{"compound": "trimolybdenum phosphide (Mo3P)", "space_group": "Pm-3n, #223", "system": "fixed V3P cell", "experiment": "Mo3P (I-42m): Sommerfeld coefficient = 10.32 mJ/(mol K²) (by heat capacity, on a polycrystal)", "method": "PBEsol+DMFT", "γel [mJ/(mol K²)]": 4.552}
{"compound": "Ti4Ni2O", "space_group": "Fd-3m", "method": "DFT (r2SCAN)", "distance to the convex hull [meV per atom]": 0.0, "cohesive energy (E_coh) [eV/atom]": 5.56, "DOS(EF) [per eV per atom]": 0.64, "unrenormalized Sommerfeld coefficient γ0 [mJ/(mol K²)]": 10.57, "mass density [g/cc]": 6.01}
{"compound": "calcium lanthanum vanadium oxide CaLa2VO6", "space_group": "P21/c, #14", "method": "r2SCAN+U", "Cv(50 K) [J/(mol K)]": 35, "Cv(100 K) [J/(mol K)]": 89, "Cv(200 K) [J/(mol K)]": 167, "Cv(298 K) [J/(mol K)]": 203, "Cv(600 K) [J/(mol K)]": 236, "Cv(1000 K) [J/(mol K)]": 244}
{"compound": "zeolite Li-A(BW) (LiAlSiO4·H2O)", "method": "DFT (r2SCAN)", "Cv(50 K) [J/(mol K)]": 19, "Cv(100 K) [J/(mol K)]": 52, "Cv(200 K) [J/(mol K)]": 108, "Cv(298 K) [J/(mol K)]": 146, "Cv(600 K) [J/(mol K)]": 199, "Cv(1000 K) [J/(mol K)]": 221}
{"compound": "HfGeSe", "space_group": "P4/nmm, #129", "method": "PET-OMAD-S (machine-learned potential)", "entropy at 298.15 K [J/(mol K)]": 103.08}
{"compound": "Zr-Co-Ni compound Zr8Co2Ni", "space_group": "C2/m, #12", "method": "DFT (r2SCAN)", "distance to the convex hull [meV per atom]": 88, "cohesive energy (E_coh) [eV/atom]": 5.53, "DOS(EF) [per eV per atom]": 0.78, "unrenormalized Sommerfeld coefficient γ0 [mJ/(mol K²)]": 20.4, "mass density [g/cc]": 7.02}
{"compound": "Mo-Pt compound MoPt", "space_group": "Pmma, #51", "system": "-1% uniaxial strain parallel to [100]", "method": "PBEsol+DMFT", "γel [mJ/(mol K²)]": 4.260}
{"compound": "Cr-Pd-Pt compound Cr2PdPt9", "space_group": "P4/mmm, #123", "method": "DFT (r2SCAN)", "distance to the convex hull [meV per atom]": 3, "cohesive energy (E_coh) [eV/atom]": 5.43, "DOS(EF) [per eV per atom]": 1.30, "unrenormalized Sommerfeld coefficient γ0 [mJ/(mol K²)]": 36.6, "mass density [g/cc]": 18.2, "energy of formation including the spin-orbit interaction [eV/atom]": -0.234}
{"compound": "Nb4C2AsP", "space_group": "P-6m2", "method": "DFT (r2SCAN)", "distance to the convex hull [meV per atom]": 6, "cohesive energy (E_coh) [eV/atom]": 6.72, "DOS(EF) [per eV per atom]": 0.35, "unrenormalized Sommerfeld coefficient γ0 [mJ/(mol K²)]": 6.56, "mass density [g/cc]": 7.43}
{"compound": "Pt-Cu-In compound Pt5Cu2In", "space_group": "Pbam, #55", "method": "DFT (r2SCAN)", "distance to the convex hull [meV per atom]": 45, "cohesive energy (E_coh) [eV/atom]": 5.09, "DOS(EF) [per eV per atom]": 0.52, "unrenormalized Sommerfeld coefficient γ0 [mJ/(mol K²)]": 9.84, "mass density [g/cc]": 16.9, "energy of formation including the spin-orbit interaction [eV/atom]": -0.241}
{"compound": "YbSbI6", "space_group": "C2, #5", "method": "r2SCAN+rVV10", "distance to the convex hull [meV per atom]": 1, "cohesive energy (E_coh) [eV/atom]": 2.60, "DOS(EF) [per eV per atom]": 0.88, "unrenormalized Sommerfeld coefficient γ0 [mJ/(mol K²)]": 16.48, "mass density [g/cc]": 5.32, "energy of formation including the spin-orbit interaction [eV/atom]": -0.879}
{"compound": "VMn3Ir4", "space_group": "Pmmm", "method": "DFT (r2SCAN)", "distance to the convex hull [meV per atom]": 12, "cohesive energy (E_coh) [eV/atom]": 5.85, "DOS(EF) [per eV per atom]": 0.52, "unrenormalized Sommerfeld coefficient γ0 [mJ/(mol K²)]": 9.92, "mass density [g/cc]": 14.95, "energy of formation including the spin-orbit interaction [eV/atom]": -0.492}
{"compound": "La-Ni-Ga compound LaNi3Ga2", "space_group": "P6/mmm, #191", "method": "DFT (r2SCAN)", "distance to the convex hull [meV per atom]": 7, "cohesive energy (E_coh) [eV/atom]": 4.43, "DOS(EF) [per eV per atom]": 0.54, "unrenormalized Sommerfeld coefficient γ0 [mJ/(mol K²)]": 7.68, "mass density [g/cc]": 8.10}
{"compound": "BaSr3Ge2", "space_group": "Pmc21", "method": "DFT (r2SCAN)", "Cv(50 K) [J/(mol K)]": 83.4, "Cv(100 K) [J/(mol K)]": 126.0, "Cv(200 K) [J/(mol K)]": 143.4, "Cv(298 K) [J/(mol K)]": 146.4, "Cv(600 K) [J/(mol K)]": 148.8, "Cv(1000 K) [J/(mol K)]": 149.4}
{"compound": "Ti2FeRu2Rh3B2", "space_group": "Pbam, #55", "method": "DFT (r2SCAN)", "distance to the convex hull [meV per atom]": 20, "cohesive energy (E_coh) [eV/atom]": 6.16, "DOS(EF) [per eV per atom]": 0.29, "unrenormalized Sommerfeld coefficient γ0 [mJ/(mol K²)]": 6.8, "mass density [g/cc]": 9.11}
{"compound": "magnesium nickel germanide MgNiGe", "space_group": "Pnma, #62", "method": "DFT (r2SCAN)", "vibrational entropy S_vib at T = 50 K [J/(mol K)]": 6.9, "vibrational entropy S_vib at T = 100 K [J/(mol K)]": 26.7, "vibrational entropy S_vib at T = 200 K [J/(mol K)]": 64.5, "vibrational entropy S_vib at T = 298 K [J/(mol K)]": 91.2, "vibrational entropy S_vib at T = 600 K [J/(mol K)]": 141.6, "vibrational entropy S_vib at T = 1000 K [J/(mol K)]": 179.4}